Computed values

With r2SCAN meta-GGA, we obtain for LaAuOS (space group Cmme) a mean atomic volume of 19.5 Å³/atom.
With r2SCAN meta-GGA, we obtain for Nb3Mo4 (space group R-3) a mean atomic volume of 16.5 Å³/atom.
With r2SCAN+U, we obtain for BaLa4Mn5O15 (space group C2/m) a mean atomic volume of 11.9 Å³/atom.
With r2SCAN+rVV10, we obtain for Na<sub>3</sub>ErBr<sub>6</sub> (space group C2) a mean atomic volume of 29.7 Å³/atom.
With r2SCAN meta-GGA, we obtain for ZnPO<sub>3</sub>F (space group P-1) a mean atomic volume of 13.8 Å³/atom.
Calculations on ZrFe<sub>4</sub>Al<sub>8</sub> (space group I4/mmm) (P = 5 GPa) with MACE-MPA-0 (machine-learned potential) yield a mean atomic volume of 13.6 Å³/atom.
Calculations on GaB<sub>2</sub>As<sub>3</sub> (space group Imm2) with rVV10 yield a mean atomic volume of 17.1 Å³/atom.
With r2SCAN+U, we obtain for 2H-barium cobaltate a mean atomic volume of 13.2 Å³/atom. When BaCoO3 (P-6m2) is measured, the volume is 13.11 Å³/atom (diffraction).
Calculations on NaTl<sub>2</sub>PSe<sub>4</sub> (space group I-42m) with r2SCAN+rVV10 yield a mean atomic volume of 27.3 Å³/atom.
Calculations on CuScSn<sub>2</sub>S<sub>5</sub> (space group Cmc2<sub>1</sub>) with r2SCAN meta-GGA yield a mean atomic volume of 22.4 Å³/atom.
Calculations on WO3 (space group P21/c) with r2SCAN meta-GGA yield a mean atomic volume of 13.3 Å³/atom. As measured, WO3 (P4/nmm) has a volume of 13.83 Å³/atom (diffraction).
Calculations on Cs<sub>6</sub>OSe<sub>2</sub> (space group P-3m1) (P = 0.5 GPa) with DFT (PBEsol) yield a mean atomic volume of 35.9 Å³/atom.
With BEEF-vdW, we obtain for LBO (LBO) (space group Pna2<sub>1</sub>) a mean atomic volume of 9.2 Å³/atom. In the lab, LiB3O5 (Pna21) shows a volume of 9.06 Å³/atom (298 K, diffraction).
With r2SCAN+U, we obtain for MgNiTi<sub>2</sub>O<sub>6</sub> (space group R3) a mean atomic volume of 10.2 Å³/atom.
Calculations on Rb<sub>4</sub>MgCr<sub>3</sub>Cl<sub>12</sub> (space group Im-3) with r2SCAN+rVV10 yield a mean atomic volume of 24.4 Å³/atom.
Calculations on NaLa<sub>2</sub>FeO<sub>6</sub> (space group R-3) with HSE06 hybrid DFT yield a mean atomic volume of 12.3 Å³/atom.